DFT results

Sr2InTaO6 (space group I4/m)
functional: DFT-r2SCAN
number of 5s electrons per indium atom in filled states: 0.5
mean energy of the filled indium 5s states measured from the valence band edge: -5.19 eV
number of 5p electrons per indium atom in filled states: 0.7
mean energy of the filled indium 5p states measured from the valence band edge: -3.19 eV
number of 5d electrons per tantalum atom in filled states: 2.4
mean energy of the filled tantalum 5d states measured from the valence band edge: -3.23 eV

Sr2HoMoO6 (space group P21/c)
functional: r²SCAN+U
remark: without LO-TO splitting
ω_max(Γ): 787 cm⁻¹

NaUO3 (space group Pm-3m)
functional: DFT-r2SCAN
maximum site-projected spin moment: 1.072 μB
lab value: NaUO3 (Pnma): ordered moment = 0.2 μB (for U, low-temperature neutron powder diffraction)

Ni5IrZn4 (space group P4/mmm)
functional: DFT-r2SCAN
Js: 0.16 T
Fermi-level spin polarization: -10 %

DyCuGe (space group P63mc)
functional: rVV10
heat of formation: -0.65 eV atom⁻¹

ScNiAl3 (space group Pnma)
functional: DFT-r2SCAN
remark: metallic, and in good metals electrons carry most of the heat
K/G: 1.73
speed of sound (longitudinal): 7.08 km s⁻¹
shear-wave speed cs: 4.04 km s⁻¹
average sound velocity: 4.49 km s⁻¹
Debye temp.: 529 K
κph,min: 1.3 W/mK

Mn2Al3Ga3 (space group C222), (001)-plane biaxial strain: +1.2%
functional: DFT-HSE06
net spin moment: 0.92 μ_B/atom

Sc2Ni5GaB2 (space group P4/mbm)
functional: DFT-r2SCAN
ρ × λ (worst axis): 15.4 ×10⁻¹⁶ Ω m²

In3AlGa2P6 (space group Cm)
functional: HLE16
mean electronic dielectric constant ε∞: 8.126
long-wavelength index of refraction (isotropic average): 2.851

Na2CoTe2F (space group P-3m1)
functional: DFT-r2SCAN
calculated energy gap: 0.00 eV

TaCoPd (space group Cmcm)
functional: DFT-r2SCAN
spectral position of the reflectivity minimum: 440 nm
reflectance R(λ_dip): 52 %

MgMn6Ge6 (space group Immm)
functional: DFT-r2SCAN
mean atomic volume: 15.0 Å³ per atom

Ti2RuFe2IrGa2 (space group P-4m2)
functional: DFT-PBEsol
lattice parameter a: 4.184 Å
lattice constant c: 5.915 Å
D_calc: 10.27 g/cm3
average nearest-neighbour interatomic distance: 2.555 Å
mean bond length at the Ga site for 8-fold coordination: 2.562 Å

IrSi (space group P21/c)
functional: DFT-r2SCAN
closest Ir–Si contact distance: 2.40 Å

Li2MnNpO6 (space group P1)
functional: r²SCAN+U
net spin moment: 0.40 μ_B/atom

La3MgAlS7 (space group P63)
functional: DFT-r2SCAN
closest Al–S contact distance: 2.22 Å
closest Mg–S contact distance: 2.57 Å
closest La–S contact distance: 2.87 Å